At the PBEsol level, PbZnS2 (space group P63mc) (remark: doubtful) shows a mean high-frequency relative permittivity of 7.675 and an isotropically averaged refractive index n(λ → ∞) of 2.770.
According to PBE, zinc-blende beryllium telluride (+2.25% equibiaxial strain in (001)) has a mean high-frequency relative permittivity of 7.506, an isotropically averaged refractive index n(λ → ∞) of 2.740 and a linear birefringence (e-ray index minus o-ray index) of -0.051. Experiment gives unstrained BeTe (F-43m) a refractive index of 2.65 (at 589 nm). Experiment gives unstrained BeTe (zinc blende, F-43m) an electronic permittivity of 7 (298 K, infrared reflection).
At the PBEsol level, rutile titanium dioxide (space group P4<sub>2</sub>/mnm) (under uniaxial strain of -1% in the [100] direction) shows a mean high-frequency relative permittivity of 7.968 and an isotropically averaged refractive index n(λ → ∞) of 2.823. Measurements on unstrained TiO2 (rutile, P42/mnm) find an electronic permittivity of 7.37 (weighted mean over directions) and a refractive index of 2.6 (single crystal, at 1000 nm).
According to PBEsol, hafnium oxide (space group P4<sub>2</sub>/nmc) has a mean high-frequency relative permittivity of 5.133. When HfO2 (phase not stated) is measured, the electronic permittivity is 4 (refractive index squared).
According to PBEsol, TiGeO4 (space group P-421m) has a mean high-frequency relative permittivity of 6.204 and an isotropically averaged refractive index n(λ → ∞) of 2.491.
At the PBEsol level, TiSiO4 (space group P21/c) shows a mean high-frequency relative permittivity of 5.932 and an isotropically averaged refractive index n(λ → ∞) of 2.436.
According to PBEsol, ordered Hf<sub>0.5</sub>Ti<sub>0.5</sub>O<sub>2</sub> (space group P-42<sub>1</sub>m) has a mean high-frequency relative permittivity of 6.154, an isotropically averaged refractive index n(λ → ∞) of 2.481 and a linear birefringence (e-ray index minus o-ray index) of 0.141. Experimentally, Hf0.5Ti0.5O2 (orthorhombic, Pbcn) has a refractive index of 2.2 (film, at 550 nm, annealed, XPS Hf:Ti 0.38:0.62).
According to PBEsol, ZnGeO3 (space group R-3c) (remark: doubtful) has a mean high-frequency relative permittivity of 4.776 and an isotropically averaged refractive index n(λ → ∞) of 2.185.
According to PBE, corundum-type indium oxide (space group R-3c) (-2% equibiaxial strain in (0001)) (remark: doubtful) has a mean high-frequency relative permittivity of 5.043 and an isotropically averaged refractive index n(λ → ∞) of 2.246. As measured, unstrained In2O3 (Ia-3) has an electronic permittivity of 3.95 and a refractive index of 1.95 (at 1250 nm).
According to r2SCAN, beta-silicon nitride (-1.6% equibiaxial strain in (10-10)) has a mean high-frequency relative permittivity of 3.999. As measured, unstrained Si3N4 (P63/m) has an electronic permittivity of 4.
According to PBEsol, indium(I) chloride (space group Cmcm) (+2.4% strain along [010], no Poisson relaxation) (remark: doubtful) has a mean high-frequency relative permittivity of 6.936 and an isotropically averaged refractive index n(λ → ∞) of 2.634.
At the LDA level, rock-salt magnesium selenide (space group Fm-3m) shows a mean high-frequency relative permittivity of 6.739, an isotropically averaged refractive index n(λ → ∞) of 2.596 and a linear birefringence (e-ray index minus o-ray index) of 0.000. In experiments on it, the electronic permittivity is 5.9 (rock salt) and the refractive index is 2.44 (rock salt, at 589 nm).